Compound & Symmetry & System & Theory & Result & experiment \\
\hline
Ga8Se3S5 & P3m1 & neutral Se vacancy (site 2 of 3), 48-atom cell & DD-r2SCANH & computed maximum bandgap in the neighbourhood of the Fermi energy 1.740 eV; computed occupied-unoccupied gap 1.740 eV & - \\
WAlO4 & C2/m & substitutional hafnium on the tungsten site (Hf_W), 1 of 8 replaced & r2SCAN+SOC & computed maximum bandgap in the neighbourhood of the Fermi energy 1.285 eV; computed occupied-unoccupied gap 1.285 eV & - \\
lanthanum tantalate & Cmc21 & substitutional copper on the tantalum site (Cu_Ta), 1 of 4 replaced & MS2 & computed maximum bandgap in the neighbourhood of the Fermi energy 2.724 eV; computed occupied-unoccupied gap 0.542 eV & - \\
ordered InSe0.75S0.25 & P63mc & substitutional bismuth on the selenium site (Bi_Se) (site 3 of 3), 1 of 18 replaced & mBEEF & computed maximum bandgap in the neighbourhood of the Fermi energy 0.631 eV; computed occupied-unoccupied gap 0.000 eV & - \\
sodium hexafluoroferrate & P21/c & substitutional manganese on the iron site (Mn_Fe), 1 of 4 replaced & TM & computed maximum bandgap in the neighbourhood of the Fermi energy 1.617 eV; computed occupied-unoccupied gap 0.285 eV & - \\
wurtzite InAs & P63mc & Ti substituting for In, 1 in 18 & HSE06+SOC & computed maximum bandgap in the neighbourhood of the Fermi energy 0.538 eV & InAs (wurtzite, P63mc): band gap = 0.48 eV (nanostructure, 10 K, polarized photocurrent spectroscopy) \\
Li4WO5 & P-1 & substitutional lead on the lithium site (Pb_Li) (site 2 of 5), 1 of 16 replaced & AM05 & computed maximum bandgap in the neighbourhood of the Fermi energy 2.715 eV; computed occupied-unoccupied gap 0.000 eV & undoped Li4WO5 (P-1): band gap = 4.12 eV (powder, UV-Vis diffuse reflectance) \\
Na2MnTeO6 & R3 & - & HSE06 & computed maximum bandgap in the neighbourhood of the Fermi energy 4.049 eV; computed occupied-unoccupied gap 4.049 eV; maximum local spin moment 2.759 Bohr magnetons & - \\